NaAg2AlF6 [Fm-3m] by HSE06+BSE => EB of the lowest-lying direct exciton 2.176 eV
HfTiS6 [Pm, #6], conduction-band electrons by HSE06 + SOC => thermoelectric power (TEP) at 900 K with doping of 1e+18 per cubic centimetre -662 μV/K, thermoelectric power (TEP) at 900 K with doping of 1e+19 per cubic centimetre -465 μV/K, thermoelectric power (TEP) at 900 K with doping of 1e+20 per cubic centimetre -269 μV/K, thermoelectric power (TEP) at 900 K with doping of 1e+21 per cubic centimetre -96 μV/K
GdPt2In [P63/mmc, #194] by DFT (r2SCAN) => color coordinate L* 74, CIELAB a* 3, CIE b* 4, CIELAB chroma C* 5
Ca2Ga2Se2S3 [P-3m1, #164] by HSE06+D3 => computed Eg (direct) 1.98 eV, computed band-gap energy (incl. SOC) 1.94 eV, calculated density 3.76 g/cm^3, formation energy with respect to competing phases 41 meV per atom
PdUSe3 [Pnma, #62] by DFT (r2SCAN) => modulus of rigidity 27.8 GPa, E-modulus 73.4 GPa, Poisson's ratio 0.32, calculated density 8.52 g/cm^3, bulk modulus (K) 65.6 GPa, universal anisotropy 0.61
LiAgZn2Si2O6(OH)2 [P1] by r2SCAN+D4 => modulus of rigidity 25 GPa, E-modulus 69 GPa
BaCaPt2Sn2 [P-3m1, #164] by DFT (r2SCAN) => formation enthalpy -0.91 eV/atom
(110) Ba2ZnSi2O7 surface [C2/c, #15], O-terminated, with O and Si beneath by DFT (r2SCAN) => outward relaxation of surface O atoms relative to the slab center -0.23 angstrom
HgNpCl5 [P-1, #2] by r2SCAN+rVV10 shifted to the HSE06 gap => direct absorption onset at α = 1 μm⁻¹ 2.96 eV, computed excess of the optical onset over the energy gap 0.26 eV, direct absorption onset at α = 10 μm⁻¹ 4.17 eV, absorption coefficient at 589 nm from direct transitions 0.00 per μm, theoretical maximum power conversion efficiency of a 0.5 μm thick solar cell from direct absorption 5.2 %
LaCo4Sb12 [Im-3, #204] by DFT (r2SCAN) => zz component of the La electric-field-gradient tensor in its principal axis system 0.00 ×10²¹ V/m², zz component of the Co electric-field-gradient tensor in its principal axis system 0.09 ×10²¹ V/m², Co quadrupolar asymmetry parameter ηQ 0.00, magnitude of CQ(Co) 0.927 MHz, highest nuclear quadrupole resonance frequency of cobalt 0.199 MHz, zz component of the Sb electric-field-gradient tensor in its principal axis system -13.9 ×10²¹ V/m²
alpha-GeSe [Pnma], (001) surface, ending in Ge over Se, from the bulk band edges by hybrid DFT (HSE06) => VBM depth below vacuum 4.85 eV; vs measured: GeSe (orthorhombic (GeS-type, Pnma)): surface ionisation energy = 5.47 eV (photoemission)
CaCrO3 [P-1, #2] by r2SCAN+U => Curie temperature 67 K, mean-field ordering temperature 188 K, TCW 188 K, magnon band width 89 meV, spin stiffness D 29 meV Å², Aex 0.40 pJ/m